DFT results

Formula	Space group	System	Method	Result	expt.
TiNiGeSi	Pmn21	(100) surface, 3.8 Å film	PBEsol+DMFT	Sommerfeld coefficient γ 5.624 mJ/(mol K²)	-
high-temperature barium metasilicate (BaSiO3)	-	-	DFT (r2SCAN)	Cv (T = 50 K) 24.5 J/(mol K); Cv (T = 100 K) 46.0 J/(mol K); Cv (T = 200 K) 72.0 J/(mol K); Cv (T = 298 K) 88.5 J/(mol K); Cv (T = 600 K) 111.0 J/(mol K); Cv (T = 1000 K) 119.0 J/(mol K)	heat capacity 90 J/(mol K) (298 K, National Bureau of Standards tables value)
Sc4Sb3Te	Cmmm	-	r²SCAN+rVV10	E_above_hull 8 meV per atom; cohesive energy 4.68 eV/atom; DOS(E_F) 0.29 per eV per atom; γ_band 5.36 mJ/(mol K²); crystallographic density D_x 5.56 g/cc; E_form (SOC) -1.206 eV/atom	-
Nb6GaC4	Cmcm	-	DFT (r2SCAN)	E_above_hull 19 meV per atom; cohesive energy 7.18 eV/atom; DOS(E_F) 0.35 per eV per atom; γ_band 9.1 mJ/(mol K²); crystallographic density D_x 7.85 g/cc	-
Cu3Ni(OH)6Cl2	R-3m	-	r²SCAN+U	Cv (T = 50 K) 49 J/(mol K); Cv (T = 100 K) 121 J/(mol K); Cv (T = 200 K) 218 J/(mol K); Cv (T = 298 K) 277 J/(mol K); Cv (T = 600 K) 355 J/(mol K); Cv (T = 1000 K) 391 J/(mol K)	-
K3ScSb2O6	P-3m1	-	DFT (r2SCAN)	Cv (T = 50 K) 60 J/(mol K); Cv (T = 100 K) 145 J/(mol K); Cv (T = 200 K) 220 J/(mol K); Cv (T = 298 K) 252 J/(mol K); Cv (T = 600 K) 284 J/(mol K); Cv (T = 1000 K) 294 J/(mol K)	-
Ca3Au3In	C2/m	-	DFT (r2SCAN)	E_above_hull 66 meV per atom; cohesive energy 3.46 eV/atom; DOS(E_F) 0.50 per eV per atom; γ_band 8.33 mJ/(mol K²); crystallographic density D_x 7.76 g/cc; E_form (SOC) -0.765 eV/atom	-
Ti5Si3C	P63/mcm	-	PBEsol+DMFT at 600 K with a fixed double counting	magnetic-ion PDOS normalized to the total DOS at the poorer DMFT gap edge (0 when the gap is absent or determined by a wide band) 0.00 %; electronic heat capacity coefficient by DMFT 14.58 mJ/(mol K²)	-